Simulation summary

Compound, Space group, System, Functional, Remark, Result, expt.
C22H30MnN12O8, #2, -, r2SCAN+rVV10 shifted to the HSE06 gap, -, refractive index for 589 nm light polarised at an angle of 45° to the b-axis 1.56; refractive index at 589 nm in a direction 33° from the a axis 1.75; RI at 589 nm (40° from the c axis) 1.82, -
Y2SiO5, P21/c, -, r2SCAN shifted to the HSE06 gap, -, n(0) 1.82; ε_∞ 3.31; real part of the complex refractive index at 589 nm 1.84; birefringence Δn at long wavelengths 0.022; birefringence at 589 nm 0.024; V-number 57, "Y2SiO5 (C2/c): refractive index 1.8 (at 420 nm, at emission peak wavelength), electronic permittivity 3.12 (middle principal value, infrared generalized ellipsometry)"
PtPdCuS4, #74, -, DFT (r2SCAN), -, volume 18 Å³/atom, -
FeNi3, #194, "(0001) face, 8.0 Å thick film", SCAN+rVV10, -, total magnetic moment per atom 1.3 μB per atom, -
NaBa3RhO6, R-3c, -, DFT (r2SCAN), -, nearest-neighbour Rh–O distance 1.99 Å; nearest-neighbour Na–O distance 2.41 Å; nearest-neighbour Ba–O distance 2.71 Å, -
Sc4CoPdCu2, R-3m, -, DFT (r2SCAN), -, total magnetic moment per atom 0.0 μB per atom, -
BeK2S2, #72, -, DFT (r2SCAN), -, mean Bader effective charge Q_B of K 0.80 e; mean Bader effective charge Q_B of Be 1.67 e; mean Bader effective charge Q_B of S -1.64 e, -
SnZnBi2O6, #14, -, DFT (r2SCAN), -, n-type DOS effective mass 2.1 mₑ; electron effective density of states (Nc) at 300 K 7.6e+19 cm⁻³; energy of the next conduction band above the lowest one 0.06 eV; effective mass (holes) 3.0 mₑ; density of states effective mass of holes 8.2 mₑ; VB effective density of states at 300 K 5.9e+20 cm⁻³, -
Ag2SiTe2Se, Cmc21, -, hybrid DFT (HSE06), -, ε_∞ 8.48; refr. index 2.91; optical birefringence 0.186; electronic zero-frequency reflectivity R(0) 0.239; electronic polarizability 28.5 Å³ per formula unit, -
Sr2BaS3, #164, free holes, HSE06 + SOC, -, "S (300 K, doping 1e+18 cm⁻³) 542 μV/K; S (300 K, doping 1e+19 cm⁻³) 347 μV/K; S (300 K, doping 1e+20 cm⁻³) 171 μV/K; S (300 K, doping 1e+21 cm⁻³) 65 μV/K", -
In3AlAs4, R-3m, "Pb substituting for In (site 2 of 2), 1 in 12", DFT (LDA), -, N(E) within ~0.4 eV of E_F 0.489 states/eV per atom, -
Sn9TiO20, #12, "Ti self-interstitial, growth conditions giving the lowest defect formation energy", r2SCAN with HSE06 band edges, further charges may be stable, formation energy at the VBM for charge state +4 -6.97 eV; formation energy at the VBM for charge state +3 -4.61 eV, -
PdZnTeO6, #163, -, hybrid DFT (HSE06), -, computed minimum direct energy gap 3.29 eV; computed band-gap energy (incl. SOC) 3.25 eV; computed smallest direct gap including spin–orbit coupling (SOC) 3.30 eV, -
Be4CdSSe4, #119, -, DFT-PBEsol, -, frequency of the lowest Γ-point optical mode (negative values denote imaginary frequencies) 48.69 1/cm, -
BiRaRb, #194, -, r2SCAN+rVV10, -, ⟨V_Bader⟩(Rb) 30.7 Å³; ⟨V_Bader⟩(Ra) 37.3 Å³; ⟨V_Bader⟩(Bi) 64.2 Å³, -
MgCd2SeTe2, P3m1, -, DFT (LDA), doubtful, static dielectric constant ε_0 10, -
Al2Ga3ZnAs6, #157, (11-20) face, DFT (r2SCAN), -, surface energy γ 0.7 J/m^2, -
AgY2Cd, #123, -, DFT (r2SCAN), -, cell parameter a 3.665 Å; c-axis length 7.431 Å; ρ 6.624 g/cm^3; average nearest-neighbor distance ⟨d_NN⟩ 3.165 Å, -
Pd7Tb3P4, #12, -, DFT (r2SCAN), -, elastic stiffness constant C11 219 GPa; elastic stiffness constant C12 107 GPa; elastic stiffness constant C13 101 GPa; elastic stiffness constant C22 202 GPa; elastic stiffness constant C23 120 GPa; elastic stiffness constant C33 220 GPa, -
Ti3Al2MgO10, #8, -, DFT (r2SCAN), without LO-TO splitting, highest optical phonon frequency at Γ 844 1/cm, -
AlInSeS2, #36, free holes, HSE06 + SOC, -, "S (300 K, doping 1e+18 cm⁻³) 609 μV/K; S (300 K, doping 1e+19 cm⁻³) 412 μV/K; S (300 K, doping 1e+20 cm⁻³) 222 μV/K; S (300 K, doping 1e+21 cm⁻³) 76 μV/K", -
SnRhTa6, #200, -, DFT (r2SCAN), -, tantalum 5d density of states at the Fermi energy per eV per tantalum atom 1.05; rhodium 4d density of states at the Fermi energy per eV per rhodium atom 0.59; tin 5s density of states at the Fermi energy per eV per tin atom 0.044; tin 5p density of states at the Fermi energy per eV per tin atom 0.22, -
Ba3Mo2O8, C2, -, r2SCAN+U and HSE06, signs depend on the cell's orientation, piezoelectric stress coefficient e34 -0.35 C m⁻²; piezoelectric stress coefficient e36 -0.19 C m⁻², -
AlLa, #63, -, DFT (r2SCAN), -, elastic stiffness constant C11 119 GPa; elastic stiffness constant C12 35.1 GPa; elastic stiffness constant C13 28.5 GPa; elastic stiffness constant C22 117 GPa; elastic stiffness constant C23 21.9 GPa; elastic stiffness constant C33 92.9 GPa, -